Simulation summary

Task: estimate the DFT-r2SCAN result for KNaGdNbO$_5$ (P4/nmm, no. 129).
Answer: maximum local magnetic moment 6.90 μ_B, μ$_{0M}$ 0.62 T and energy of the lowest non-ferromagnetic order relative to the ferromagnetic state 0.0 meV per magnetic atom

Q: What does DFT-r2SCAN give for ZnMnCr$_4$S$_8$ (F-43m, no. 216)?
A: The maximum local magnetic moment is 4.07 μ_B, the μ$_{0M}$ is 0.32 T and the energy of the lowest non-ferromagnetic order relative to the ferromagnetic state is -3 meV per magnetic atom.

Q: What does DFT-r2SCAN give for Na$_{14}$Mn$_2$O$_9$ (P-3, no. 147)?
A: The maximum local magnetic moment is 3.92 μ_B, the μ$_{0M}$ is 0.33 T and the energy of the lowest non-ferromagnetic order relative to the ferromagnetic state is 1 meV per magnetic atom.

When NiS2 (phase not stated) is measured, the ordered moment is 1.17 μB (for Ni, composite of 1.0 and 0.6 muB components, below weak-ferromagnetic transition, non-unique structure, neutron diffraction).
Task: estimate the DFT-r2SCAN result for NiS$_2$ (Pnnm, no. 58).
Answer: maximum local magnetic moment 1.28 μ_B, μ$_{0M}$ 0.00 T and energy of the lowest non-ferromagnetic order relative to the ferromagnetic state -133 meV per magnetic atom

When FePd (P4/mmm) is measured, the ordered moment is 3.01 μB (for Fe, extrapolated from room temperature to 0 K, by neutron diffraction). When FePd (L1_0, P4/mmm) is measured, the saturation magnetisation is 1.382 T (298 K).
Task: estimate the DFT-r2SCAN result for L10 FePd.
Answer: maximum local magnetic moment 3.26 μ_B, μ$_{0M}$ 1.49 T, absolute value of the spin polarization at E$_F$ 59 % and energy of the lowest non-ferromagnetic order relative to the ferromagnetic state 88 meV per magnetic atom

Task: estimate the DFT-r2SCAN result for MgCo6P4 (P-6m2) (remark: the magnetic order is undecided).
Answer: maximum local magnetic moment 0.49 μ_B, μ$_{0M}$ 0.19 T, absolute value of the spin polarization at E$_F$ 27 % and energy of the lowest non-ferromagnetic order relative to the ferromagnetic state 3 meV per magnetic atom

Task: estimate the r²SCAN+U result for LiV$_4$O$_8$ (Pm, no. 6).
Answer: maximum local magnetic moment 1.39 μ_B, μ$_{0M}$ 0.43 T and energy of the lowest non-ferromagnetic order relative to the ferromagnetic state 3 meV per magnetic atom

Task: estimate the DFT-r2SCAN result for Sc$_3$ZnC (Pm-3m, no. 221).
Answer: maximum local magnetic moment 0.15 μ_B, μ$_{0M}$ 0.11 T, absolute value of the spin polarization at E$_F$ 52 % and energy of the lowest non-ferromagnetic order relative to the ferromagnetic state 12 meV per magnetic atom